{"formula": "K3Nb2AsSe11", "sg": "Cc", "xc": "HSE06", "volume per atom [A^3/atom]": 29.6, "measured": "volume = 27.76 Å³/atom (diffraction)"}
{"formula": "stetindite (CeSiO4)", "case": "N substitutional on O (N_O)", "xc": "HSE06", "(+1/0) defect level above the top of the valence band [eV]": 1.50, "(+1/0) defect level below the bottom of the conduction band [eV]": 1.68, "(0/-1) defect level above the top of the valence band [eV]": 2.09, "(0/-1) defect level below the bottom of the conduction band [eV]": 1.09}
{"formula": "Ti6Mo2Al3Co", "sg": "Cmmm", "xc": "optPBE-vdW", "magnetization M [μB per atom]": 0.05}
{"formula": "K3La3ZrSe8", "sg": "R-3m", "xc": "r2SCAN+rVV10 shifted to the HSE06 gap", "long-wavelength refractive index": 2.33, "high-frequency dielectric constant ε∞": 5.41, "real part of the complex refractive index at 589 nm": 2.54, "Δn (long-wavelength limit)": 0.200, "birefringence (λ = 589 nm)": 0.297, "photon energy at which the direct absorption coefficient reaches 1 μm⁻¹ [eV]": 2.69}
{"formula": "TaMo2", "sg": "P4/mmm", "xc": "r²SCAN", "DOS at EF with SOC [per eV per atom]": 0.44}
{"formula": "La6Co2Ir", "sg": "P-31m", "xc": "r2SCAN+rVV10", "shear modulus G [GPa]": 7.8, "modulus of elasticity [GPa]": 21.1, "negative ratio of transverse to axial strain": 0.35, "theoretical density [g cm⁻³]": 6.64, "inverse volume compressibility [GPa]": 20.6}
{"formula": "Mn2IrS6", "sg": "P-1", "xc": "r2SCAN+rVV10", "calculated energy band gap of an isolated layer [eV]": 0.24, "calculated single-layer band gap including spin-orbit interaction [eV]": 0.22}
{"formula": "HgBe4SSe4", "sg": "R3m", "xc": "HSE06", "calculated bandgap [eV]": 1.57}
{"formula": "Mg4ZrN4", "sg": "P-1", "case": "Ce substitutional on Zr (Ce_Zr)", "xc": "HSE06", "(+1/0) defect level above the top of the valence band [eV]": 0.51, "(+1/0) defect level below the bottom of the conduction band [eV]": 1.90}
{"formula": "Pt12SnPb3", "sg": "Im-3m", "xc": "vdW-DF2", "formation energy from the elements [eV per atom]": -0.11}
{"formula": "Pd2AgSb", "case": "(110) film, about 9 Å thick (on the ordered crystal's own axes), with Li for the outermost Ag", "xc": "HSE06", "calculated bandgap [eV]": 0.00}
{"formula": "stannite-type Cu2ZnGeSe4", "xc": "r²SCAN", "principal EFG component Vzz at the Cu site [×10²¹ V/m²]": -1.43, "Cu-site field-gradient asymmetry parameter": 0.00, "absolute value of the nuclear quadrupole coupling constant of copper [MHz]": 7.59, "highest Cu NQR frequency [MHz]": 3.79, "principal EFG component Vzz at the Zn site [×10²¹ V/m²]": 1.55, "Zn-site field-gradient asymmetry parameter": 0.00}
{"formula": "tetragonal AgLaOS (001) covered by orthorhombic RuB2 (110)", "xc": "r2SCAN+rVV10", "smallest cross-interface atomic separation [Å]": 2.12, "interface dipole [eV]": 1.05}
{"formula": "Sc2MnZn6", "sg": "P-3m1", "xc": "r²SCAN", "avg. Bader vol. (Sc) [Å³]": 12.4, "avg. Bader vol. (Mn) [Å³]": 16.4, "avg. Bader vol. (Zn) [Å³]": 17.6}
{"formula": "K2FeF5", "sg": "C2/m", "xc": "r2SCAN+U", "mean net atomic charge of K from Bader analysis [e]": 0.90, "mean net atomic charge of Fe from Bader analysis [e]": 2.12, "mean net atomic charge of F from Bader analysis [e]": -0.78}
{"formula": "Cu2InGaTe4", "sg": "I-4", "case": "(102) surface", "xc": "r2SCAN+rVV10", "surface energy σ [J/m^2]": 0.52}